Computed values

evGW0@r2SCAN run on ordered MgS0.5Te0.5 in I-42d finished: calculated E_g (direct) = 4.264 eV
HSE06 run on ordered Hg0.2Cd0.8Se in I-4 finished: calculated E_g (direct) = 1.127 eV
QSGW run on NbSrNO2 in P4mm, +1.5% shear deformation between [100] and [001] finished: calculated E_g (direct) = 4.163 eV; vs observed: unstrained NbSrNO2 (perovskite, I4/mcm): band gap 1.8 eV (powder, UV-vis diffuse reflectance spectroscopy)
PBEsol run on SnSi3 in Imm2, +0.8% uniaxial strain along [001] (remark: doubtful: the gap is so narrow that the bands may be crossed or inverted) finished: calculated E_g (direct) = 0.147 eV
r2SCAN run on hexagonal strontium nickelate in P63/mmc, under an applied pressure of 9 GPa finished: calculated E_g (direct) = 1.724 eV
revPBE0 run on ordered Sn0.5Si0.5O2 in Cmmm finished: calculated E_g (direct) = 4.896 eV
rVV10 run on C14H6Mn2O6 in P-1, at 3 GPa finished: calculated E_g (direct) = 2.279 eV
HSE06 run on Au2NaCs3Sb2 in Pm finished: calculated E_g (direct) = 1.452 eV
LDA run on silicon ditelluride in I-42d finished: calculated E_g (direct) = 1.447 eV
PBEsol+SOC run on AcCsF4 in P4/mmm, ε_[001] = +1%, uniaxial finished: calculated E_g (direct) = 6.146 eV
GW (G0W0 from PBE) run on tetrabasic lead sulfate (Pb5SO8) finished: calculated E_g (direct) = 3.133 eV
HSE06 run on HgRb2GeSe4 in I-42m, -1.5% biaxial (100) strain at constant perpendicular cell length finished: calculated E_g (direct) = 2.677 eV
DD-r2SCANH run on TaCuF6 in P42/mcm, with the lattice vectors of NaTaF6 finished: calculated E_g (direct) = 5.568 eV
PBEsol run on InLiP in P-3m1 finished: calculated E_g (direct) = 0.575 eV
PBEsol run on K3TeO3F3 in R3 finished: calculated E_g (direct) = 2.771 eV
SCAN0 run on BiBa2I in R-3m finished: calculated E_g (direct) = 2.360 eV
MVS run on thallium hafnium bromide in C2/m finished: calculated E_g (direct) = 3.702 eV
DD-RSH-CAM run on CaO4Br2 in Ccce, on the lattice of SrO4Br2 finished: calculated E_g (direct) = 5.684 eV
HISS run on ordered Sn0.4Si0.6 in Imm2, under an applied pressure of 6 GPa (remark: doubtful) finished: calculated E_g (direct) = 0.220 eV
evGW0@r2SCAN run on TeSO6 in R-3, on the lattice of TeSeO6 finished: calculated E_g (direct) = 2.498 eV
HSE06+D3 run on C7H7IO4 in P-1 finished: calculated E_g (direct) = 3.472 eV
HSE06 run on Zr2N2S in P-3m1, -2.4% uniaxial strain along [0001], other dimensions held finished: calculated E_g (direct) = 2.589 eV
HSE06@PBE run on SiGe in C2/m, (001) surface, 20.1 Å film, hydrogen-capped (remark: doubtful: the cell's symmetry or starting geometry may have kept it from a lower structure) finished: calculated E_g (direct) = 1.674 eV
r2SCAN0 run on Al7P2As3N2 in R3m finished: calculated E_g (direct) = 1.152 eV
evGW@r2SCAN run on Li3PSe3S in Cm finished: calculated E_g (direct) = 4.301 eV
HSE06 run on VCu3S3Te in R3m finished: calculated E_g (direct) = 2.157 eV, directionally averaged hole effective mass (harmonic mean) = 0.573 m₀
ωB97X run on Al3BP3As in Pmm2 finished: calculated E_g (direct) = 6.125 eV
HSE06 run on AuO in P21/c, (110) face, 10.9-Å-thick slab finished: calculated E_g (direct) = 0.878 eV
PBEsol run on ordered Ga0.2Al0.8N in Immm, ε_[010] = -1.5%, uniaxial finished: calculated E_g (direct) = 3.243 eV
r2SCAN+rVV10 run on Ga6P5Sb in Cm, (010) face, 5.9-Å-thick slab (remark: doubtful: the gap is so narrow that the bands may be crossed or inverted) finished: calculated E_g (direct) = 0.126 eV
rVV10 run on ordered Ga0.875Al0.125Te in P3m1 (remark: doubtful: the gap is so narrow that the bands may be crossed or inverted) finished: calculated E_g (direct) = 0.234 eV
PBEsol run on RbScO2 in P63/mmc, +2% uniaxial strain along [1-100] finished: calculated E_g (direct) = 3.799 eV